compound & symmetry & case & functional & cell volume per atom [Å³/atom] & observed \\
\hline
YScTa2Ir4Sb4 & No. 4 & 2 + 2 superlattice & DFT-PBEsol & 21 & - \\
AuAlSe2 & No. 122 & - & SevenNet-0 (machine-learned potential) & 25 & - \\
Sn3Ge2Si7 & No. 8 & -1.2% uniaxial strain along [001] & PET-OMat-S (machine-learned potential) & 24 & - \\
Sc2Fe3Co & No. 194 & - & DFT-r2SCAN & 15 & - \\
In2Ga2SbAs3 & No. 156 & - & PET-OMat-S (machine-learned potential) & 28 & - \\
YPt5 & No. 191 & - & DFT-r2SCAN & 18 & - \\
Ni2Sb2Te5 & P-3m1 & - & r2SCAN+rVV10 & 26 & - \\
BaSc2Te4 & No. 62 & - & r2SCAN+rVV10 & 32 & - \\
Y4FeAu & No. 15 & - & DFT-r2SCAN & 27 & - \\
In3GaP4 & No. 115 & - & DFT-PBEsol & 24 & - \\
Ni21In14Sn5Sb2 & No. 191 & - & DFT-r2SCAN & 17 & - \\
lanthanum nickel dicarbide (LaNiC2) & No. 38 & - & DFT-r2SCAN & 14 & - \\
Au3PSe4 & No. 121 & - & PBE0 & 24 & - \\
cadmium(II) selenide (CdSe) & No. 194 & - & DFT-r2SCAN & 23 & CdSe (P63mc): volume 28.05 Å³/atom (diffraction) \\
Mg2MnAu3Sb3 & Imm2 & - & DFT-r2SCAN & 22 & - \\
Rb2HgF6 & No. 225 & -1.6% uniaxial strain along [001] & DFT-r2SCAN & 18 & - \\